Calculated properties

Task: estimate the r²SCAN result for Hf3N2 [P-3m1].
Answer: interband ε2 (3 eV) 9.6 and interband ε2 (5 eV) 4.8

Q: What does r²SCAN+rVV10 give for Ba7Bi2InO2 [I4/mmm]?
A: The electrons per atom (filled shells, Ba 5p) is 5.9, the band centre from the Fermi level (filled shells, Ba 5p) is -14.16 eV, the electrons per atom (filled shells, In 5s) is 1.6, the band centre from the Fermi level (filled shells, In 5s) is -4.76 eV, the electrons per atom (filled shells, In 5p) is 3.3 and the band centre from the Fermi level (filled shells, In 5p) is -0.58 eV.

Q: What does r²SCAN give for Co3Er4Ga16 [P4/mmm]?
A: The electrons per atom (filled shells, Ga 4p) is 2.1 and the band centre from the Fermi level (filled shells, Ga 4p) is -3.64 eV.

Q: What does r²SCAN give for Ag4Ca2Sr [Immm]?
A: The shear modulus is 16.8 GPa, the Young's modulus is 44.3 GPa, the Poisson ratio is 0.32, the density is 5.30 g/cm³, the hydrostatic bulk modulus is 38.7 GPa and the universal anisotropy index is 0.43.

Task: estimate the HSE result for CdP3 [Pmmn].
Answer: calculated band gap 0.0 eV

Q: What does HSE give for Ca2CrO6Ta [C2/m]?
A: The sizes of the largest moments within atomic spheres (Cr) is 2.42 μB.

Q: What does SevenNet-0 (machine-learned potential) give for GaRu3 [Pm-3m]?
A: The shear modulus (Hill average) is 17.42 GPa, the Young's modulus (Hill average) is 51.09 GPa, the elastic constant C11 is 275.1 GPa, the elastic constant C12 is 244.2 GPa, the elastic constant C44 is 18.86 GPa and the Poisson's ratio (Hill average) is 0.467.

Q: What does r²SCAN with HSE06 band edges give for Si on Al's site in GaAl3O6 [P-1] (site 2i at 0.2 0.7 0.18, in the growth that favours it most) (remark: further charges may be stable)?
A: The formation energy with Fermi level at valence band top (charge +1) is -3.00 eV and the formation energy with Fermi level at valence band top (charge -1) is 8.35 eV.

Q: What does r²SCAN+rVV10 give for C8H8Ag2N4O5S [P-1]?
A: The calculated band gap is 1.4 eV.

Q: What does PBEsol on HSE06 bands give for electrons in 2H-AlCuO2?
A: The drift mobility at 300 K is 130 cm²/(V s), the weighted mobility at 300 K is 90 cm²/(V s), the diffusion coefficient at 300 K is 3.4 cm²/s, the momentum relaxation time at 300 K is 51 fs, the acoustic branches share of resistance to nearest 5 percent is 20 and the conductivity mass at 300 K is 0.71 m_e.

Q: What does r²SCAN+rVV10 give for Ba6Br3IrP2 [C2/m]?
A: The rms displacement along one axis at 0 K (Ba) is 0.041 Å, the rms displacement along one axis at 0 K (Ir) is 0.041 Å, the rms displacement along one axis at 0 K (P) is 0.056 Å and the rms displacement along one axis at 0 K (Br) is 0.054 Å.

Task: estimate the HSE06 + SOC result for holes in Cu2InAlSeS3 [P1].
Answer: Seebeck coefficient at 900 K (doping 1e+18 per cm³) 769 μV/K, Seebeck coefficient at 900 K (doping 1e+19 per cm³) 571 μV/K, Seebeck coefficient at 900 K (doping 1e+20 per cm³) 374 μV/K and Seebeck coefficient at 900 K (doping 1e+21 per cm³) 191 μV/K

Q: What does r²SCAN with HSE06 band edges give for the calcium/beryllium telluride (110) contact (remark: this method failed a lab check: a barrier's change between two contacts on one III–V crystal; this method failed a lab check: a barrier's change between two nitrides or other such compounds on Si or Ge)?
A: The electron barrier is 0.45 eV and the hole barrier is 1.96 eV.

Experiment gives MgTe (P63mc) a band gap of 3.49 eV (β, wurtzite, direct).
Task: estimate the MS-B86bl result for wurtzite MgTe.
Answer: calculated smallest direct gap 3.213 eV

Q: What does r²SCAN give for a neutral V vacancy (8-fold site) in V3Pd2 [I4/mmm] (25-atom cell, V-rich)?
A: The formation energy is 2.7 eV.

As measured, ScNiGa2 (Cmcm) has a volume of 15.59 Å³/atom (diffraction).
Q: What does r²SCAN give for ScNiGa2 [Cmcm]?
A: The volume is 15 Å³ per atom.

Task: estimate the HSE result for AcK2ScSe4 [P2/m].
Answer: calculated smallest direct gap 2.659 eV

Q: What does r²SCAN+U give for AlFe2O7Sr2Y [Ima2]?
A: The electrons per atom (filled shells, O 2p) is 5.2 and the band centre from the valence band top (filled shells, O 2p) is -3.96 eV.

Task: estimate the r²SCAN result for Rh4SrZn8 [I4/mmm].
Answer: resistivity times mean free path along worst axis 25.7 ×10⁻¹⁶ Ω m²

Q: What does r²SCAN give for the 99Ru Mössbauer spectrum of Sr2RuAuN [P4/mmm]?
A: The isomer shift against Ru metal (Ru) is 0.05 mm/s, the quadrupole coupling (Ru) is -1.67 mm/s, the field gradient Vzz (Ru) is -21.6 ×10²¹ V/m² and the field gradient's asymmetry (Ru) is 0.00.

Q: What does HSE06 + SOC give for electrons in Ag2InBS4 [I-4]?
A: The Seebeck coefficient at 600 K (doping 1e+18 per cm³) is -389 μV/K, the Seebeck coefficient at 600 K (doping 1e+19 per cm³) is -201 μV/K and the Seebeck coefficient at 600 K (doping 1e+20 per cm³) is -66 μV/K.

Q: What does r²SCAN shifted to the HSE06 gap give for GaInMgO4 [R3m]?
A: The refractive index at 589 nm (across c) is 1.90 and the refractive index at 589 nm (along c) is 1.87.

Task: estimate the r²SCAN+rVV10 result for As2S2Se [P2_1/c].
Answer: percent change of axes for 1 percent of volume (a) 0.72, percent change of axes for 1 percent of volume (b) 0.29 and percent change of axes for 1 percent of volume (c) -0.02

Task: estimate the r²SCAN result for Cu5Te4 [P-3m1].
Answer: density 6.85 g/cm³, energy above competing phases 31 meV/atom, cohesive energy 3.23 eV/atom and states at Fermi level 0.35 per eV per atom